{"compound": "Ba3HfPb2O9", "space_group": "P4/mmm", "method": "PBEsol", "DOS near E_F (about ±0.4 eV) [states/eV per atom]": 0.053}
{"compound": "LaCrSb3", "space_group": "Pbcm", "method": "r²SCAN", "DOS near E_F (about ±0.4 eV) [states/eV per atom]": 0.444, "spin polarization near the Fermi level [%]": 15.60, "maximum local spin moment [Bohr magnetons]": 3.082, "expt.": "ordered moment = 1.61 μB (single crystal, for Cr, 2 K, SQUID magnetometry)"}
{"compound": "Td-tungsten telluride", "system": "As_Te center (site 3 of 4), on 1 of 16 sublattice sites", "method": "optB88-vdW", "DOS near E_F (about ±0.4 eV) [states/eV per atom]": 0.294}
{"compound": "FeSe (iron(II) selenide)", "space_group": "P4/nmm", "method": "LDA (VWN)", "remark": "doubtful: a missing or small moment may come from starting with too little spin, or none", "DOS near E_F (about ±0.4 eV) [states/eV per atom]": 0.799}
{"compound": "Si4GeC3", "space_group": "P-43m", "method": "WC", "remark": "doubtful", "DOS near E_F (about ±0.4 eV) [states/eV per atom]": 0.116}
{"compound": "Cr2MoB12", "space_group": "Immm", "method": "PBE", "DOS near E_F (about ±0.4 eV) [states/eV per atom]": 0.132}
{"compound": "AuCu2", "space_group": "P-3m1", "method": "PBE", "DOS near E_F (about ±0.4 eV) [states/eV per atom]": 0.284}
{"compound": "rock-salt ZrN", "space_group": "Fm-3m", "method": "PBE", "DOS near E_F (about ±0.4 eV) [states/eV per atom]": 0.323}
{"compound": "Ge2BiGa3S8", "space_group": "C222", "method": "PBE", "DOS near E_F (about ±0.4 eV) [states/eV per atom]": 0.193}
{"compound": "PdAsS", "space_group": "P213", "system": "cell parameters taken from NiAsS", "method": "LDA", "DOS near E_F (about ±0.4 eV) [states/eV per atom]": 0.416}
{"compound": "LiPt6Zn", "space_group": "P4/mmm", "system": "neutral B interstitial, 32-atom cell", "method": "r²SCAN", "DOS near E_F (about ±0.4 eV) [states/eV per atom]": 0.656}
{"compound": "γ-magnesium silver antimonide", "system": "Ge_Sb center, on 1 of 8 sublattice sites", "method": "LDA", "DOS near E_F (about ±0.4 eV) [states/eV per atom]": 0.157}
{"compound": "TaSTe", "space_group": "P-6m2", "system": "Nb_Ta center (next to 6 Te), 12.5% Nb doping", "method": "rev-vdW-DF2", "remark": "doubtful: the cells may differ in a second way, such as a distortion that only some of them made, so their differences needn't come from the stated change", "DOS near E_F (about ±0.4 eV) [states/eV per atom]": 0.787}
{"compound": "ordered Sn0.25Ge0.625Si0.125", "space_group": "R3m", "system": "neutral Ge_Sn center (next to 4 Ge), 32-atom simulation cell", "method": "PBEsol", "DOS near E_F (about ±0.4 eV) [states/eV per atom]": 0.089}
{"compound": "TiCoGe", "space_group": "P-62m", "method": "PBE", "DOS near E_F (about ±0.4 eV) [states/eV per atom]": 0.798, "spin polarization near the Fermi level [%]": 5.01, "maximum local spin moment [Bohr magnetons]": 0.271}
{"compound": "Sb2Te3", "space_group": "Immm", "method": "PBEsol", "DOS near E_F (about ±0.4 eV) [states/eV per atom]": 0.619}